Computed values

According to DFT-PBEsol, TaWRu4In2 [P-3m1] (3/3 SL) has a volume of 15.5 A^3/atom. According to r2SCAN+rVV10, Sr2CaBi2 [Ibam] has a volume of 39.4 A^3/atom. At the DFT-r2SCAN level, La2Ni3CuGe4 [P-4m2] shows a volume of 17.3 A^3/atom. At the DFT-PBEsol level, Na4Li4HfSnO8 [P-1] shows a volume of 11.9 A^3/atom. According to DFT-r2SCAN, HfZn3 [I4/mmm] has a volume of 15.7 A^3/atom. According to MACE-MPA-0+D3(BJ) (machine-learned potential), HgBrI [Cmc21] (pressurized to 4 GPa) has a volume of 28.6 A^3/atom. At the r2SCAN+D3(BJ) level, Sb2AsS2 [C2/m] (pressurized to 2 GPa) shows a volume of 23.2 A^3/atom. In the lab, Sb2AsS2 (C2/m) at ambient pressure shows a volume of 24.04 Å³/atom (diffraction). At the TM level, HPC-bismuth oxide shows a volume of 15.0 A^3/atom. Experiment gives Bi2O3 (P-421c) a volume of 16.88 Å³/atom (diffraction). According to N12, TiWVC3 [P3m1] has a volume of 9.4 A^3/atom. According to DFT-r2SCAN, Sr2NiSi [Amm2] has a volume of 27.2 A^3/atom. At the r2SCAN+rVV10 level, Ba2IrZnN [P4/mmm] shows a volume of 24.9 A^3/atom. At the DFT-r2SCAN level, Mg5Ir6Si [Immm] shows a volume of 14.3 A^3/atom. According to DFT-PBE, perovskite potassium magnesium fluoride has a volume of 13.3 A^3/atom. In experiments on it, the volume is 12.67 Å³/atom (diffraction). At the DFT-r2SCAN level, Cs2PuO2(OH)2 [P-1] shows a volume of 17.8 A^3/atom. At the GFN1-xTB (tight binding) level, GeSi10C5 [P3m1] (pressurized to 8 GPa) shows a volume of 13.0 A^3/atom. According to PET-OMat-S+D3(BJ) (machine-learned potential), C18H4Cl4As4S4 [P-1] has a volume of 15.6 A^3/atom. According to r2SCAN+rVV10, LaBi2ScO6 [P1] has a volume of 14.7 A^3/atom. At the DFT-PBEsol level, CaAg3Ga3 [P21/m] shows a volume of 18.3 A^3/atom. At the DFT-r2SCAN level, Fr3(B12H12)Br [R-3m] shows a volume of 14.1 A^3/atom. According to DFT-r2SCAN, Ba5Nb4O15 [P-3m1] has a volume of 14.4 A^3/atom. In the lab, it shows a volume of 14.28 Å³/atom (298 K, diffraction). According to DFT-HSE06, Pt3Au6ZnHg2 [Cmm2] ((100)-plane biaxial strain: +2%) has a volume of 17.4 A^3/atom. At the DFT-r2SCAN level, Zr2Cr2Ge2C [C2/m] shows a volume of 15.2 A^3/atom. At the DFT-r2SCAN level, Nb2V3Mo3 [Immm] shows a volume of 15.2 A^3/atom. According to DFT-r2SCAN, Li2BaZn2Si2 [R-3m] has a volume of 20.1 A^3/atom. At the HSEsol level, Cd3ZnTe4 [P-43m] shows a volume of 32.4 A^3/atom. According to DFT-r2SCAN, Ba3Ca2Mg2Au4 [P-3m1] has a volume of 32.3 A^3/atom. At the DFT-r2SCAN level, CrRh8 [I4/mmm] shows a volume of 13.7 A^3/atom. At the PET-MAD-S 1.6 (machine-learned potential) level, MgLaPd [P-62m] shows a volume of 24.0 A^3/atom. At the DFT-r2SCAN level, La2Cu4Ga3Sn [P-4m2] shows a volume of 19.1 A^3/atom. According to DFT-PBEsol, SrAg2In [F-43m] has a volume of 23.1 A^3/atom. According to DFT-r2SCAN, Ru3P2 [P-3m1] has a volume of 13.8 A^3/atom. At the DFT-PBEsol level, SrMoCO2 [P4/mmm] shows a volume of 12.8 A^3/atom.